What is the atomic electron affinity of As? It is 0.80 eV.

For Se, the atomic electron affinity is 2.02 eV.

Br has an atomic electron affinity of 3.36 eV.

Kr has no positive atomic electron affinity: its atomic anion is unbound.

The atomic electron affinity of Rb is 0.49 eV.

Tables give the atomic electron affinity of Sr as 0.052 eV.